Simulation summary

| crystal | space group | case | theory | remark | result | experiment |
|---|---|---|---|---|---|---|
| AgCuHgSiS4 | I-4, #82 | - | DFT (r2SCAN) | - | largest ωLO among the polar modes 511 cm-1 | - |
| RhBi3 | Pnma | - | r2SCAN+rVV10 | - | interband ε2 averaged over 800–2500 nm 37 | - |
| VAgAl2 | P4/mmm, #123 | - | DFT (r2SCAN) | - | magnetic moment per atom 0.00 μ_B/atom | - |
| LiMg6CrV6O14 | R-3 | - | r2SCAN+U | - | bulk modulus B0 169 GPa | - |
| avogadrite (KBF4) | Pnma | - | DFT (r2SCAN) | - | largest ωLO among the polar modes 1180 cm-1 | - |
| VCu3 | Pm-3m, #221 | - | SevenNet-0 (machine-learned potential) | - | lowest optical phonon frequency at Γ (imaginary shown as negative) 177.1 cm-1 | - |
| luzonite-type In0.25Ga0.75P | - | n-type carriers | r2SCAN + SOC | - | peak thermoelectric power factor per relaxation time at 300 K for a thermopower magnitude of 100 μV/K or more 6.2 ×10¹⁰ W/(m K² s) | - |
| PdMn7 | Fm-3m | -2% biaxial strain in the (001) plane | DFT (r2SCAN) | doubtful: the cells may be in different spin or electronic states, so their differences needn't come from the stated change | magnetic moment per atom 3.44 μ_B/atom | - |
| Pd2Si on In2AsP(001) | - | - | DFT (r2SCAN) | - | specific interfacial energy 0.75 J m-2 | - |
| ordered Cd0.25Zn0.75S0.75Se0.25 | R3m, #160 | - | DFT (PBEsol) | without LO-TO splitting | top zone-centre optical mode 335 cm-1 | - |
| Hf4Fe5Al | P4/mmm, #123 | - | DFT (r2SCAN) | - | avg. Bader charge (Hf) 1.26 e; avg. Bader charge (Fe) -1.29 e; avg. Bader charge (Al) 1.40 e | - |
| SrAg2GaGe | Imm2, #44 | - | DFT (r2SCAN) | - | volume per atom 21.8 A^3/atom | - |
| Sc4ZrPd | P4/mmm, #123 | - | DFT (r2SCAN) | - | electronic DOS at the Fermi energy 0.94 per eV per atom | - |
| Fe70B25Nb5 glass | - | - | DFT (r2SCAN) | a learned potential made the glass | material density 7.37 g/cm^3 | - |
| Li2In2SiS6 | Cc | on the r2SCAN structure | QSGW | - | calculated band gap Eg 4.48 eV | band gap 3.61 eV (powder) |
| BaSr3Mn4O12 | Im-3m | - | PBEsol+U, on the structure from r2SCAN+U, of the electrons alone, at long wavelengths | - | refractive index 3.483; birefringence 0.000 | - |
| KSmS2 | R-3m | - | r2SCAN+rVV10 | - | ΔHf -2.18 eV/atom | - |
| Sc4Rh3Ir | P4/mmm, #123 | (113) surface plane | DFT (r2SCAN) | - | surface energy γ 2.01 J m-2 | - |
| La3Ag2Ga4 | C2/m, #12 | - | DFT (r2SCAN) | - | (ρλ)_max (worst transport axis) 35.7 ×10⁻¹⁶ Ω m² | - |
| cubic NaF(100)/cubic ScAuSn(100) junction | - | - | r2SCAN+rVV10 | - | work of separation 0.67 J m-2; minimum atom–atom distance between film and substrate 2.15 Å; interface dipole potential step ΔV -3.13 eV | - |
| AlTe | Fmm2 | - | r2SCAN+rVV10 | - | slope of Eg versus pressure -238 meV/GPa; calculated bandgap volume deformation potential αV 4.89 eV; calculated volume deformation potential of the minimum direct band gap 0.05 eV; inverse volume compressibility 20.6 GPa | - |
| NiPd6Hg5 | P4/mmm | - | DFT (r2SCAN) | - | magnetic moment per atom 0.00 μ_B/atom | - |
| Np(BF4)3 | P63/m, #176 | - | r2SCAN+U | - | energy above hull (E_hull) 0.0 meV/atom; D_calc 3.97 g/cm^3 | - |
| tetragonal Mn2Au(001)/PbFCl-type BaHBr(001) junction | - | - | r2SCAN+rVV10 | - | minimum atom–atom distance between film and substrate 2.80 Å; interface dipole potential step ΔV 0.542 eV | - |